AuI (space group P42/ncm), sheet, 3 layers by PET-OMAD-S+D3(BJ) (machine-learned potential) => cleavage energy 0.60 J/m²
LiLuSi (space group P-62m), no spin by DFT (r2SCAN) => ρ_calc 6.23 g/cm³, cohesive energy per atom 4.15 eV atom⁻¹, N(EF) 0.07 per eV per atom
LiMgVF7 (space group Imma, orthorhombic) by r2SCAN+U => ρ_calc 2.68 g/cm³, energy above the convex hull of competing phases 55 meV/atom
Sr7La2O10 (space group R-3m, rhombohedral) by PET-MAD, harmonic (on a structure that the potential relaxed and DFT didn't) => minimum optical mode frequency at Γ from a machine-learning force field (MLFF, imaginary modes negative) 36 1/cm, maximum phonon frequency at Γ from a machine-learned interatomic potential (no NAC) 487 1/cm, lowest phonon frequency at cell-doubling wavevectors from a machine-learning potential (negative if imaginary) 19 1/cm, frequency of the most unstable phonon mode with a machine-learned interatomic potential (negative, or 0 if all modes are stable) 0 1/cm, maximum phonon frequency (machine-learning potential) 550 1/cm, mean phonon frequency ⟨ω⟩ (MLIP) 224 1/cm
cobalt(II) oxide (space group P6_3/mmc, hexagonal) by r2SCAN+U+rVV10 => maximum altermagnetic splitting ΔE_max 0.47 eV, average altermagnetic (AM) splitting of opposite-spin bands 0.086 eV, stabilization energy of the best altermagnetic state over the best non-altermagnetic state 39.7 meV per magnetic atom
FeV2O4 (space group Fddd, orthorhombic) by r2SCAN+U => ρ_calc 4.85 g/cm³, energy above the convex hull of competing phases -35 meV/atom; vs lab value: FeV2O4 (spinel, Fd-3m): density 4.86 g/cm³ (X-ray density)
CdFeTeO6 (space group P312, trigonal) by r2SCAN+U => ρ_calc 5.95 g/cm³, energy above the convex hull of competing phases 62 meV/atom
Cr3Se3Br2Cl (space group P31m, trigonal) by r2SCAN+rVV10 => ρ_calc 4.79 g/cm³, energy above the convex hull of competing phases -6 meV/atom, cohesive energy per atom 3.65 eV atom⁻¹
cryolite-type sodium hexafluoromanganate(III) by r2SCAN+U => ρ_calc 3.19 g/cm³, energy above the convex hull of competing phases -1 meV/atom
rubidium tetrachloroferrate(III) (space group P2_1, monoclinic) by r2SCAN+U+rVV10 => maximum local moment m_max 3.90 μ_B, magnetization 0.00 T, lowest energy among non-FM spin configurations, referenced to FM -2 meV per magnetic atom
Ra3Ga3NbSi2O14 (space group P321) by r2SCAN, of the electrons alone, at long wavelengths => real part of the refractive index 1.844, Δn 0.054
SrSn3 (space group R-3m, rhombohedral) by DFT (r2SCAN) => atomic volume 29.7 A^3/atom
UNpTi (space group P-6m2, hexagonal) by DFT (r2SCAN) => ρ_calc 16.07 g/cm³, cohesive energy per atom 4.85 eV atom⁻¹, N(EF) 1.016 per eV per atom
TlCu2InTe4 (space group I-4) by DFT (r2SCAN) => net spin moment 0.00 μ_B/atom
C–Si center in Ga33In3N36 by VASP (HSE06 on PBE+U geometries) => transition level referenced to the VBM 0.2872 eV, hole capture barrier 0.00695 eV, EPL 2.21 eV, radiative electron-capture coefficient Cn 3.57 10⁻¹³ cm³/s
α-titanium, -1.6% biaxial strain parallel to (0001) by GFN1-xTB (tight binding) (remark: without LO-TO splitting) => highest optical phonon frequency at Γ 303 1/cm
germanium dioxide (space group P4_12_12, tetragonal) by hybrid DFT (HSE06) => theoretical direct gap Eg^dir 5.43 eV; vs lab value: GeO2 (rutile, P42/mnm): band gap 4.68 eV (10 K, optical absorption)
Cs2LiInBi2 (space group Ibam) by r2SCAN+rVV10 => ρ_calc 5.85 g/cm³, cohesive energy per atom 2.40 eV atom⁻¹
Cu3TaTe4 (space group P-43m) by r2SCAN with spin-orbit coupling => Eg (r2SCAN+SOC) 1.21 eV
CdAuI3 (space group R3, rhombohedral) by DFT-PBE => theoretical band gap Eg 2.88 eV
hexagonal antiperovskite NaBa3N by r2SCAN+rVV10 => solar absorptivity of a planar surface 55 %, plasmonic quality factor −ε1/ε2 at 1550 nm 1.16, optical reflectance for 1550 nm light 76 %, difference in reflectivity between polarization directions at a wavelength of 1550 nm 14 points
LaCo4B4 (space group P4_2/n, tetragonal) by DFT (r2SCAN) => ρ_calc 7.33 g/cm³, energy above the convex hull of competing phases 24 meV/atom, cohesive energy per atom 5.65 eV atom⁻¹
ordered WS0.25Se1.75 (space group P3m1, trigonal), -2% [11-20] uniaxial strain by HSE06@PBE => theoretical band gap Eg 1.16 eV
cubic double perovskite Sr2CdWO6 (space group Fm-3m), at 2 GPa by DFT-PBEsol => theoretical minimum vertical band gap 3.117 eV
cotunnite-type calcium fluoride, -3% [010] uniaxial strain by PBEsol+D3(BJ) => harmonic average of the effective mass of holes over crystal directions 2.250 m₀
AlGa2 (space group Fm-3m, cubic) by DFT-PBEsol => atomic volume 19.3 A^3/atom
Cs2LiBiF6 (space group Fm-3m, cubic) by DFT (r2SCAN) => ρ_calc 5.60 g/cm³, energy above the convex hull of competing phases 32 meV/atom, cohesive energy per atom 3.89 eV atom⁻¹
Cu2MnFeS4 (space group Pmn21) by DFT (r2SCAN) => ρ_calc 4.10 g/cm³, cohesive energy per atom 4.03 eV atom⁻¹, N(EF) 0.432 per eV per atom
Na2SiO3 (space group Cmc21) by DD-r2SCANH => DD-r2SCANH minimum direct gap minus fundamental gap 0.31 eV
Li2BeO2 (space group P-3m1, trigonal), gap: HSE06, wavelength: 589, thickness: 500 by an independent-particle absorption spectrum (r2SCAN+rVV10, shifted to HSE06's gap) => theoretical absorption onset offset E_onset − Eg 0.01 eV, difference in optical absorption threshold between polarizations 0.30 eV, abs. coeff. (589 nm) 0.00 per μm, theoretical maximum solar cell efficiency for a film 500 nm thick 0.0 %, optical constant n at 589 nm 1.75, birefringence at 589 nm 0.030
HfCo2Si2 (space group I4/mmm, tetragonal) by DFT (r2SCAN) => shear modulus G 123 GPa, modulus of elasticity in tension 308 GPa
YCuS2 (space group P2_1/c, monoclinic) by r2SCAN+rVV10 => net spin moment 0.00 μ_B/atom